Q: What does r²SCAN+rVV10 give for a-In2O3-SnO2-SiO2 (molar ratio 51.5:34.8:13.6) (remark: a learned potential made the glass)?
A: The vibrational entropy at 300 K is 2.51 k_B per atom and the zero-point energy is 66.6 meV/atom.

Q: What does PBEsol+DMFT give for the Sc3RuPt2(110) surface (space group P4/mmm, tetragonal) (d_slab = 7.0 Å)?
A: The electronic heat capacity coefficient γ is 12.684 mJ/(mol K²).

Q: What does PBEsol+DMFT give for the LaTiPt2Zn(100) surface (space group I-4m2, tetragonal) (d_slab = 4.0 Å)?
A: The electronic heat capacity coefficient γ is 22.440 mJ/(mol K²).

Task: estimate the PBEsol+DMFT result for HfPtPdAg (space group I-4m2).
Answer: electronic heat capacity coefficient γ 3.412 mJ/(mol K²)

Task: estimate the DFT (r2SCAN) result for Zr6Co23 (space group Fm-3m, cubic).
Answer: isochoric heat capacity (50 K) 125 J/(mol K), isochoric heat capacity (100 K) 392 J/(mol K), isochoric heat capacity (200 K) 609 J/(mol K), isochoric heat capacity (298 K) 667 J/(mol K), isochoric heat capacity (600 K) 708 J/(mol K) and isochoric heat capacity (1000 K) 719 J/(mol K)

Task: estimate the DFT (r2SCAN) result for CaFeNiGe2 (space group I-4m2, tetragonal).
Answer: energy above hull 46 meV/atom, cohesive energy 4.25 eV/atom, states at Fermi level 0.46 per eV per atom, unenhanced Sommerfeld coefficient 5.40 mJ/(mol K²) and density 5.91 g/cm³

Q: What does first-order quasi-harmonic phonons in HSE06 (with r²SCAN's k-mesh correction) give for GaSiPN4 (space group R3)?
A: The mean linear thermal expansion at 300 K by HSE06 is 1.5 10⁻⁶/K, the mean linear thermal expansion from 300 to 1000 K by HSE06 is 2.9 10⁻⁶/K, the mean Grüneisen parameter at 300 K by HSE06 is 0.47, the thermal pressure coefficient at 300 K by HSE06 is 1.01 MPa/K, the Reuss bulk modulus at 300 K by HSE06 is 230.9 GPa and the heat capacity at constant pressure at 300 K by HSE06 is 98.7 J/(mol K).

Task: estimate the DFT (r2SCAN) result for Zr5AgIn4 (space group P4/mmm).
Answer: energy above hull 20 meV/atom, cohesive energy 4.44 eV/atom, states at Fermi level 0.57 per eV per atom, unenhanced Sommerfeld coefficient 13.4 mJ/(mol K²) and density 7.91 g/cm³

Q: What does DFT (r2SCAN) give for SrFe2AsP (space group I4mm, tetragonal)?
A: The energy above hull is 5 meV/atom, the cohesive energy is 4.19 eV/atom, the states at Fermi level is 0.10 per eV per atom, the unenhanced Sommerfeld coefficient is 1.20 mJ/(mol K²) and the density is 5.37 g/cm³.

Q: What does PBEsol+DMFT give for Ni5Li (space group P4/mmm, tetragonal)?
A: The electronic heat capacity coefficient γ is 107.82 mJ/(mol K²).

Q: What does r²SCAN+U give for Sr2Co2O5 (space group Pm, monoclinic)?
A: The energy above hull is 25 meV/atom, the states at Fermi level is 0.07 per eV per atom, the unenhanced Sommerfeld coefficient is 1.44 mJ/(mol K²) and the density is 5.20 g/cm³.

When RuO2 (P42/mnm) is measured, the Sommerfeld coefficient is 5.13 mJ/(mol K²) (from 1.1 to 10 K, from the heat capacity, on a single crystal).
Q: What does PBEsol+DMFT give for RuO2 (space group C2/m)?
A: The electronic heat capacity coefficient γ is 7.155 mJ/(mol K²).

Q: What does PBEsol+DMFT give for FeAl (space group Pm-3m, cubic) (+1.6% equibiaxial strain in (111))?
A: The electronic heat capacity coefficient γ is 11.796 mJ/(mol K²).

Q: What does r²SCAN+rVV10 give for Hg2InSe (space group C2/m, monoclinic)?
A: The energy above hull is 67 meV/atom, the cohesive energy is 1.97 eV/atom, the states at Fermi level is 0.012 per eV per atom, the unenhanced Sommerfeld coefficient is 0.12 mJ/(mol K²), the density is 8.68 g/cm³ and the formation energy with spin-orbit coupling is -0.244 eV/atom.

Task: estimate the PBEsol+DMFT result for CrMo2C2 (space group C2/m, monoclinic).
Answer: electronic heat capacity coefficient γ 23.140 mJ/(mol K²)

Task: estimate the DFT (r2SCAN) result for Cs3GeF7 (space group P4/mbm).
Answer: vibrational entropy (50 K) 76 J/(mol K), vibrational entropy (100 K) 165 J/(mol K), vibrational entropy (200 K) 294 J/(mol K), vibrational entropy (298 K) 384 J/(mol K), vibrational entropy (600 K) 561 J/(mol K) and vibrational entropy (1000 K) 698 J/(mol K)

Task: estimate the PET-MAD, harmonic, at constant volume, on a structure that the potential relaxed and DFT didn't result for LaScC2 (space group C2/m, monoclinic).
Answer: harmonic heat capacity at 298 K by a learned potential 83.6 J/(mol K)

Q: What does r²SCAN+rVV10 give for amorphous Si70Al22Zr8 oxynitride with 44% N (remark: a learned potential made the glass)?
A: The vibrational entropy at 300 K is 1.50 k_B per atom and the zero-point energy is 102 meV/atom.

Q: What does DFT (r2SCAN) give for HoCu4Ag (space group F-43m, cubic)?
A: The energy above hull is 0.0 meV/atom, the states at Fermi level is 0.56 per eV per atom, the unenhanced Sommerfeld coefficient is 7.92 mJ/(mol K²) and the density is 9.97 g/cm³.

Task: estimate the PBEsol+DMFT result for TaRh (space group P4/nmm).
Answer: electronic heat capacity coefficient γ 4.254 mJ/(mol K²)

Task: estimate the DFT (r2SCAN) result for Sc2Rh5Ir (space group Pbam, orthorhombic).
Answer: energy above hull 0.0 meV/atom, cohesive energy 5.95 eV/atom, states at Fermi level 0.88 per eV per atom, unenhanced Sommerfeld coefficient 16.56 mJ/(mol K²), density 11.15 g/cm³ and formation energy with spin-orbit coupling -0.651 eV/atom

Q: What does DFT (r2SCAN) give for YNi2Al10 (space group Cmcm, orthorhombic)?
A: The energy above hull is 63 meV/atom, the cohesive energy is 4.15 eV/atom, the states at Fermi level is 0.45 per eV per atom, the unenhanced Sommerfeld coefficient is 13.9 mJ/(mol K²) and the density is 3.92 g/cm³.

Task: estimate the PBEsol+DMFT result for the (11-20) surface of CoNi2InSb (space group P-6m2) (4.1 Å film).
Answer: electronic heat capacity coefficient γ 19.085 mJ/(mol K²)

Q: What does PBEsol+DMFT give for MgHfNi4 (space group F-43m, cubic) (-3.6% equibiaxial strain in (001))?
A: The electronic heat capacity coefficient γ is 10.524 mJ/(mol K²).

Task: estimate the DFT (r2SCAN) result for NiIn with Cu on 6 of 12 Ni sites and Zn on 3 of 12 In sites.
Answer: volume change on forming from the elements -2.26 %, heat of formation -0.127 eV/atom and energy above competing phases 0.039 eV/atom

Task: estimate the DFT (r2SCAN) result for Hf3Al2 (space group P4_2/mnm, tetragonal).
Answer: isochoric heat capacity (50 K) 42.5 J/(mol K), isochoric heat capacity (100 K) 76.5 J/(mol K), isochoric heat capacity (200 K) 105.5 J/(mol K), isochoric heat capacity (298 K) 115.0 J/(mol K), isochoric heat capacity (600 K) 122.0 J/(mol K) and isochoric heat capacity (1000 K) 124.0 J/(mol K)

Q: What does DFT (r2SCAN) give for Ti3Nb2MoB4 (space group Amm2, orthorhombic)?
A: The energy above hull is 32 meV/atom, the cohesive energy is 6.43 eV/atom, the states at Fermi level is 0.55 per eV per atom, the unenhanced Sommerfeld coefficient is 13.0 mJ/(mol K²) and the density is 6.57 g/cm³.

Task: estimate the r²SCAN+rVV10 result for RbGdS2 (space group R-3m, rhombohedral).
Answer: vibrational entropy (50 K) 18.4 J/(mol K), vibrational entropy (100 K) 53.2 J/(mol K), vibrational entropy (200 K) 107.6 J/(mol K), vibrational entropy (298 K) 144.4 J/(mol K), vibrational entropy (600 K) 212.0 J/(mol K) and vibrational entropy (1000 K) 262.4 J/(mol K)

Q: What does r²SCAN+U give for BiCrGeO6 (space group P42nm)?
A: The vibrational entropy (50 K) is 6.3 J/(mol K), the vibrational entropy (100 K) is 30.6 J/(mol K), the vibrational entropy (200 K) is 92.7 J/(mol K), the vibrational entropy (298 K) is 150.3 J/(mol K), the vibrational entropy (600 K) is 282.6 J/(mol K) and the vibrational entropy (1000 K) is 390.6 J/(mol K).

Task: estimate the PBEsol+DMFT result for the TiIrZnGa(110) surface (space group F-43m, cubic) (d_slab = 6.5 Å).
Answer: electronic heat capacity coefficient γ 7.312 mJ/(mol K²)

Task: estimate the DFT (r2SCAN) result for Li4PdCd (space group Cmcm, orthorhombic).
Answer: energy above hull 6 meV/atom, cohesive energy 2.19 eV/atom, states at Fermi level 0.34 per eV per atom, unenhanced Sommerfeld coefficient 4.80 mJ/(mol K²) and density 4.33 g/cm³

Task: estimate the PBEsol+DMFT result for NbSnS3Se (space group Pm, monoclinic).
Answer: electronic heat capacity coefficient γ 9.060 mJ/(mol K²)